Compound, Space group, Case, Functional, Remark, Result, observed
orthorhombic LuAlO3, -, -, DFT (PBE), -, crystal density 8.12 g/cm^3; cohesive energy per atom 6.65 eV atom⁻¹, "density = 8.34 g/cm³ (perovskite, single crystal)"
rhombohedral GeC, "R-3m, #166", uniaxial [0001] strain of +2.4%, PBE+D3, -, "computed direct gap E_g,dir 1.867 eV", -
zinc-blende AlAs, -, -, LAK, without LO-TO splitting, maximum zone-center phonon frequency (no LO-TO splitting) 363 cm-1, "highest zone-centre phonon = 363 cm⁻¹ (zinc blende, Raman)"
rhombohedral KMnCl4, "R-3, #148", -, DFT (PBE), -, crystal density 2.27 g/cm^3; energy above the convex hull of competing phases 13 meV per atom; cohesive energy per atom 3.11 eV atom⁻¹, -
Hf2ZrSe4Te2, C2/m, "sheet, 2 layers", PBE+D3(BJ), -, cleavage energy 0.46 J m-2, -
orthorhombic KSrTaO4, "Cmcm, #63", -, r2SCAN meta-GGA, -, crystal density 6.05 g/cm^3; cohesive energy per atom 6.11 eV atom⁻¹, -
cubic IrBe3, "Fm-3m, #225", -, r2SCAN meta-GGA, -, computed E_g 0.00 eV, -
Sr2RhH2, I4/mmm, -, DFT (PBEsol), -, crystal density 4.68 g/cm^3; total density of states (TDOS) at E_F 0.42 per eV per atom, -
LiBaP, P-62m, "+2.4% biaxial strain in the (0001) plane, other dimensions held", DFT (PBEsol), doubtful, one-third of the trace of the high-frequency dielectric tensor 9.047, -
rhombohedral Hf2CN, "R-3m, #166", -, DFT (PBEsol), -, electrical resistivity at 300 K 10.2 uOhm cm, -
orthorhombic BN, "Fmm2, #42", +3% equibiaxial strain in (010), GFN1-xTB (tight binding), -, energy relative to the unstrained structure 51.18 meV per atom; average of the two in-plane principal stresses (tension taken as positive) 27.55 GPa, -
orthorhombic Ba5Al12, "Immm, #71", -, DFT (PBE), -, enthalpy of formation -0.20 eV atom⁻¹, -
tetragonal BaNbO2N, "P4mm, #99", -, r²SCAN+rVV10, -, computed E_g 1.59 eV, "BaNbO2N (alloy, Pm-3m): band gap = 1.8 eV (optical absorption edge)"
tetragonal Na4MgGe, "P4/nmm, #129", -, "phonons alone in r²SCAN, at 300 K", -, r2SCAN electron mean free path at 300 K 16.0 nm, -
cubic LiI, "Fm-3m, #225", uniaxial [001] strain of -1%, DFT (PBEsol), -, lowest zone-center optical phonon frequency (negative if imaginary) 157.5 cm-1, -
FeB-type TiB, -, applied [100]–[001] shear of +6.75%, DFT (PBE), -, computed E_g 0.00 eV, "unstrained TiB (Pnma): band gap = 0 eV (a metal, no gap)"
cubic Ca3AsN, -, -, r²SCAN+rVV10, -, crystal density 3.30 g/cm^3; energy above the convex hull of competing phases 6 meV per atom; cohesive energy per atom 4.22 eV atom⁻¹, -
Bi2O2S, P-3m1, -, DFT (PBEsol), -, lowest zone-center optical phonon frequency (negative if imaginary) 70.61 cm-1, -
InAlN2, R3m, +1% biaxial strain in the (0001) plane, optB88-vdW, -, computed E_g 0.93 eV, "Al0.5In0.5N (alloy, wurtzite, P63mc): optical gap = 2.56 eV (film, sputtered on sapphire, degenerate n-type 10^20-10^21 cm-3, Burstein-Moss shifted)"
hexagonal GaN, -, -, DFT (PBEsol), -, lattice constant a 3.181 Å; c lattice constant 5.184 Å; crystal density 6.120 g/cm^3; average nearest-neighbor distance 1.945 Å; average distance between Ga and its 4 nearest neighbours 1.947 Å, "a = 3.189, c = 5.182 Å (hexagonal, 300 K), density = 6.1 g/cm³ (wurtzite, 300 K)"
α-Sn, Fd-3m, -, rSCAN, doubtful, density of states N(E) averaged over approximately E_F ± 0.2 eV 0.029 states/eV per atom, -
cubic (NH4)2Te, "Fm-3m, #225", -, the Bethe-Salpeter equation (on r²SCAN's bands), -, BSE-calculated electron–hole binding energy of the lowest-lying spin-singlet exciton 0.592 eV; energy offset ΔE of the lowest optically bright exciton from the lowest singlet state 0.000 meV; total oscillator strength f_tot of the first bright exciton 5.02 per nm³, -
Ba2NH, R-3m, +0.5% biaxial strain in the (0001) plane, DFT (PBEsol), -, mean atomic volume 23.4 Å^3/atom, "unstrained Ba2NH (R-3m): volume = 23.97 Å³/atom (293 K, diffraction)"
tetragonal Pd2AgCd, "I4/mmm, #139", -, "a learned potential, harmonic, on a structure that the potential relaxed and DFT didn't", -, "minimum optical mode frequency at Γ from a machine-learning force field (MLFF, imaginary modes negative) 86 cm-1; highest zone-centre mode wavenumber from an ML force field neglecting LO/TO splitting 193 cm-1; lowest phonon frequency at cell-doubling wavevectors from a machine-learning potential (negative if imaginary) 28 cm-1; imaginary soft-mode frequency from an ML potential (most negative value, 0 if none) 0 cm-1; MLIP maximum phonon frequency 205 cm-1; average phonon frequency from a machine-learning interatomic potential 132 cm-1", -